crystal	space group	case	method	volume per atom [Å3/atom]	lab value
rubidium indium bromide (RbInBr₂)	Pnma, #62	-	HSE06+D3	35.8	-
C₁₂H₁₉CuN₅O₂S	P1̄, #2	-	r²SCAN+rVV10	9.0	-
LiCo4Mn5Al5P5N20	I-4	-	r2SCAN	10.3	-
Bi₄P₄Se₈TeS₃	Pm, #6	-	PET-MAD-S 1.6+D3(BJ) (machine-learned potential)	25.9	-
TiWO5	P-1	no spin	r²SCAN+rVV10	11.3	-
TiCoIrGe	I-4m2	-	r2SCAN	13.3	-
In₄N₃P	P3m1, #156	-	HSE06	17.7	-
Co₂TeO₃F₂	Pnma, #62	-	r²SCAN+U	12.6	volume 12.46 Å³/atom (293 K, diffraction)